Cs2RbYF6 (space group No. 225) was studied in r2SCAN, where its cell volume per atom equals 22 Å³ per atom. When it is measured, the volume is 22.29 Å³/atom (diffraction).
Within r2SCAN, VMn (space group Cmmm) is found to have a crystallographic density D_x of 6.52 g/cm^3, an energy above the lowest-energy combination of other phases of 99 meV/atom, an E_coh of 4.08 eV per atom and a Fermi-level density of states of 0.46 per eV per atom.
Within r2SCAN, Li2CuIn (space group F-43m) is found to have a cell volume per atom of 15 Å³ per atom.
Within r²SCAN with independent particles and G0W0's gap, at long wavelengths, La2TiO4S (space group No. 44) is found to have an independent-particle birefringence Δn in the long-wavelength limit of 0.039 and a static refractive index in the independent-particle approximation of 2.03.
Within a learned potential, quasi-harmonic to first order, on a structure that the potential relaxed and DFT didn't, Pd7Ga3 (space group C2/m) is found to have a direction-averaged linear CTE at 300 K (MLIP) of 11.8 10⁻⁶/K, a mean linear thermal expansion coefficient from 300 to 1000 K predicted by a machine-learning potential of 12.1 10⁻⁶/K, a MLIP-predicted mode-averaged Gruneisen parameter at T = 300 K of 2.24 and a thermal pressure coefficient αK_T at 300 K (MLIP) of 6.15 MPa/K.
Within r2SCAN, K2CuCoO4 (space group No. 82) is found to have a crystallographic density D_x of 3.79 g/cm^3, an energy above the lowest-energy combination of other phases of 53 meV/atom and an E_coh of 3.99 eV per atom.
Te4O9 (space group No. 148) was studied in r²SCAN+D4, where its exfoliation energy equals 28.8 meV/Å^2 and its exfoliation energy E_exf (dispersion term omitted) equals 14.7 meV/Å^2.
zinc-blende CdTe (space group F-43m) (+1.5% uniaxial strain along [001]) was studied in PBEsol, where its ν_H equals 0.346, its longitudinal acoustic velocity (polycrystalline average) equals 3.220 km s⁻¹, its polycrystalline transverse sound velocity equals 1.561 km s⁻¹ and its elastic-constant Debye temperature T_D equals 160.5 K. As measured, unstrained CdTe (zinc blende, F-43m) has a Debye temperature of 163 K (from elastic constants). As measured, unstrained CdTe (zincblende, F-43m) has a Poisson's ratio of 0.41, a longitudinal speed of sound of 3.4 km/s (300 K) and a transverse speed of sound of 1.7 km/s (300 K).